| Compound | Symmetry | System | experiment | Method | Remark | Result |
|---|---|---|---|---|---|---|
| MnTiSe3 | P21/m | - | - | r²SCAN+rVV10 shifted to the HSE06 gap | - | computed optical absorption onset relative to Eg 0.20 eV; threshold energy for direct absorption of 10 per micrometer 1.67 eV; α_dir(589 nm) 31 per μm; ideal solar cell efficiency η (thickness L = 0.5 μm, direct absorption) 27.0 % |
| rhombohedral perovskite BiAlO₃ | - | - | - | r²SCAN | - | wavenumber of the lowest-lying optical phonon at the Brillouin zone centre (negative if imaginary) 76.37 cm⁻¹; lattice thermal conductivity at 300 K, averaged over x, y and z 4.701 W m⁻¹ K⁻¹; in-plane (⊥ c) lattice thermal conductivity at 300 K 4.576 W m⁻¹ K⁻¹; c-axis component of the lattice thermal conductivity tensor at 300 K 4.949 W m⁻¹ K⁻¹; isotopically pure lattice thermal conductivity κ_pure at 300 K, averaged over x, y and z 4.702 W m⁻¹ K⁻¹ |
| Cr₂VTe₄ | C2/m | - | - | r²SCAN with spin–orbit coupling | - | μ_orb of V (spins ∥ b) -0.028 μB |
| RbTiBr₃ | P1̄ | - | - | r²SCAN+U+rVV10 | - | energy above the ground-state hull 0.0 meV/atom; calculated density 4.02 g/cm3 |
| CaLa₂HfP₄ | P2/m | - | - | r²SCAN | - | main component Vzz of the EFG tensor at Ca 0.28 ×10²¹ V/m²; ηQ(Ca) 0.87; absolute value of the nuclear quadrupole coupling constant of calcium 0.276 MHz; highest Ca NQR frequency 0.054 MHz; main component Vzz of the EFG tensor at Hf -10.3 ×10²¹ V/m²; ηQ(Hf) 0.07 |
| BaTiNb₂O₈ | C2/m | - | - | r²SCAN shifted to the HSE06 gap | - | threshold energy for direct absorption of 1 per micrometer 4.81 eV; computed optical absorption onset relative to Eg 0.28 eV; threshold energy for direct absorption of 10 per micrometer 5.10 eV; α_dir(589 nm) 0.00 per μm; ideal solar cell efficiency η (thickness L = 0.5 μm, direct absorption) 0.0 % |
| C₁₂H₁₂Ho₂N₂O₁₆ | P1̄ | - | - | r²SCAN+rVV10 | - | elastic constant C24 7.5 GPa; elastic constant C25 -15.8 GPa; elastic constant C26 -14.0 GPa; elastic constant C34 2.5 GPa; elastic constant C35 -20.4 GPa; elastic constant C36 9.7 GPa |
| Sn₃Si₃Bi | P3m1 | - | - | r²SCAN | - | calculated density 5.26 g/cm3; energy above the convex hull of competing phases 131 meV/atom; cohesive energy per atom 3.59 eV atom⁻¹ |
| ScNiPtZn | I4̄m2 | - | - | r²SCAN | - | computed energy gap including spin-orbit interaction 0.00 eV |
| Ba5Ta4O15 | P-3m1 | K on Ba's site, site 1a at 0 0 0 | - | HSE06 | further charges may be stable | acceptor level (0/−) above Ev 0.57 eV; acceptor level (0/−) below Ec 3.96 eV |
| TiZn | Cmmm | - | - | TM | - | enthalpy of formation -0.22 eV atom⁻¹ |
| CoSi₂(111)/Nb₅Se₄(110) interface | - | - | - | r²SCAN+rVV10 | - | interfacial work of separation 1.43 J m⁻²; closest atomic contact across the interface 2.43 Å; CPD 1.46 eV |
| Bi₂TeO₆ | P2₁/c | vacant Bi site (Va_Bi) | - | r²SCAN with HSE06 band edges | - | unpaired electron count at charge -2 1; unpaired electron count at charge -3 0.00 |
| BaTiO₃/NaTaₓNb₁₋ₓO₃ (x = 0.5) (substrate: La₀.₅Bi₀.₅GaO₃(001)) | - | - | - | a dielectric-dependent hybrid with spin–orbit coupling | this method failed a lab check: barrier for electrons | electron barrier from BaTiO₃ into NaTa₀.₅Nb₀.₅O₃ 0.191 eV |
| 2H-tungsten ditelluride | - | p-type transport | - | HSE06 with spin–orbit coupling | - | Seebeck coefficient (1e+18 cm⁻³ doping, 900 K) 417 uV/K; Seebeck coefficient (1e+19 cm⁻³ doping, 900 K) 413 uV/K; Seebeck coefficient (1e+20 cm⁻³ doping, 900 K) 226 uV/K; Seebeck coefficient (1e+21 cm⁻³ doping, 900 K) 86 uV/K |
| GeS(100)/La₂Si₂O₇(001) interface | - | - | - | r²SCAN+rVV10 | - | interfacial work of separation 0.60 J m⁻²; closest atomic contact across the interface 1.96 Å; interface dipole potential 1.39 eV |
| NiCrO₄ (nickel chromate) | Cmcm | - | highest zone-centre phonon = 925 cm⁻¹ (powder, infrared absorption) | HSE06 | - | wavenumber of the most intense infrared band (HSE06) 803 cm⁻¹; IR intensity of the strongest mode (HSE06) 1658 km/mol per formula unit; total IR intensity per unit volume (HSE06) 61.37 km/mol per Å³; HSE06 IR intensity ratio I_max/ΣI 38 %; maximum phonon frequency ω_max at Γ (HSE06, no NAC) 1032 cm⁻¹ |
| BaCrSe₃ | Pm3̄m | on the lattice of BaMoSe3 | - | HSE06 | - | average DOS within approximately ±0.2 eV of the Fermi level 0.346 states/eV per atom; DOS spin polarization near EF 15.16 %; maximum spin magnetic moment on a single atom 2.988 μB |
| MoₓW₁₋ₓSe₂ (x = 0.5) | P6₃/mmc | randomly substituted solid solution | - | r²SCAN+rVV10 | - | volume 20.7 Å³/atom |
| Y2AuP | Cmcm | - | - | r²SCAN | - | calculated density 7.12 g/cm3; energy above the convex hull of competing phases 39 meV/atom; cohesive energy per atom 5.14 eV atom⁻¹; total DOS at the Fermi energy 0.40 per eV per atom |
| CaMgAgIn | F-43m | - | - | r²SCAN | - | DOS at the Fermi level 0.48 per eV per atom |
| Hf₂TiSb | P4/mmm | - | - | WC | - | computed energy band gap 0.00 eV |
| MgPd2Au | P4/mmm | - | - | r²SCAN | - | imaginary part of the dielectric constant due to interband transitions at 3 eV 9.8; imaginary part of the dielectric constant due to interband transitions at 5 eV 4.7 |
| ThCr2Si2-type SrCo₂Si₂ | I4/mmm | - | - | GGA-PBEsol | - | out-of-plane (c-axis) ρλ product 15.28 10⁻¹⁶ Ω m² |